| Compound | Space group | System | Functional | Computed bandgap energy [eV] | measured |
|---|---|---|---|---|---|
| LaSbS₂Br₂ | #14 | - | HSE06+D3 | 2.97 | - |
| NaAlSi₃O₈ | #7 | - | DFT-r2SCAN | 5.78 | - |
| calcium aluminum tungsten oxide (Ca₂AlWO₆) | #14 | - | r2SCAN+U | 1.40 | - |
| α-gallium(III) oxide | #167 | - | GW (G₀W₀@r2SCAN) | 5.22 | band gap 5.1 eV (α, corundum) |
| barium zirconium sulfide (Ba₃Zr₂S₇) | #63 | - | DFT-HSE06 | 1.53 | Ba3Zr2S7 (P42/mnm): band gap 1.28 eV (single crystal, 295 K, photoluminescence peak) |
| BaSeO3 | P21/c | - | DFT-HSE06 | 5.60 | - |
| BaYb₆Si₇O₂₄ | #11 | - | DFT-HSE06 | 4.83 | - |
| calcium copper iridium oxide (Ca₂CuIrO₆) | #12 | - | DFT-HSE06 | 1.44 | - |
| gallium aluminum oxide (GaAlO₃) | #160 | - | r2SCAN+D3(BJ) | 2.78 | GaAlO3 (alloy, R-3c): band gap 6.45 eV (film, XPS energy-loss onset) |
| ordered LaP₀.₅As₀.₅ | #166 | - | DFT-HSE06 | 0.00 | - |
| HfNbAl₄ intermetallic | #216 | - | OFR2 | 0.00 | - |
| aluminium chloride (AlCl₃) | #63 | - | DFT-r2SCAN | 3.84 | - |
| MgBe₃SiP₄ | #186 | - | DFT-HSE06 | 0.85 | - |
| KHfO3 | C2/c | (010) surface, 11.4 Å film | DFT-HSE06 | 0.97 | - |
| Li₂V₃AlC₂₈S₈ | #148 | - | DFT-r2SCAN | 0.00 | - |
| lithium calcium osmium oxide (LiCa₃OsO₆) | #167 | - | PBE0 | 3.50 | - |
| potassium silver gold sulfide (K₂AgAuS₂) | #12 | - | r2SCANh | 2.87 | - |
| NaPH2Se2 | C2/m | - | DFT-HSE06 | 3.07 | - |
| LiSmS2 | R-3m | +1.12% shear strain between [0001] and [11-20] | DFT-PBEsol | 0.00 | - |
| ordered HgBe₂Se₁.₅Te₁.₅ | #156 | - | evGW@r2SCAN | 0.83 | - |
| SrPbHg2F8 | I-4m2 | - | DFT-HSE06 | 3.72 | - |
| rubidium thallium lead fluoride (Rb₂TlPbF₆) | #5 | - | DFT-HSE06 | 0.82 | - |
| ruthenium gallium chloride (RuGaCl₆) | #148 | -3% biaxial strain in the (0001) plane | DFT-HSE06 | 1.59 | - |
| copper silicide (Cu₄Si) | #121 | - | DFT-PBEsol | 0.00 | - |
| cesium cerium tin selenide (Cs₂CeSnSe₄) | #10 | - | DFT-HSE06 | 0.79 | - |
| ordered Mg₀.₅Cd₀.₂₅Zn₀.₂₅Te | #111 | - | DFT-HSE06 | 2.40 | - |
| Mg₃P₂O₈ | #64 | on the lattice of Mg3V2O8 | DFT-PBEsol | 4.00 | - |
| Ni₄IrCu₂ intermetallic | #12 | - | DFT-HSE06 | 0.00 | - |
| rubidium copper tantalum selenide (RbCu₂TaSe₄) | #40 | - | DFT-HSE06 | 2.59 | - |
| PtAu₄Ag intermetallic | #36 | - | HISS | 0.00 | - |
| CoS | I4/m | - | DFT-r2SCAN | 0.00 | - |
| cobalt indium titanium telluride (CoInTiTe₃) | #11 | - | DFT-HSE06 | 0.28 | - |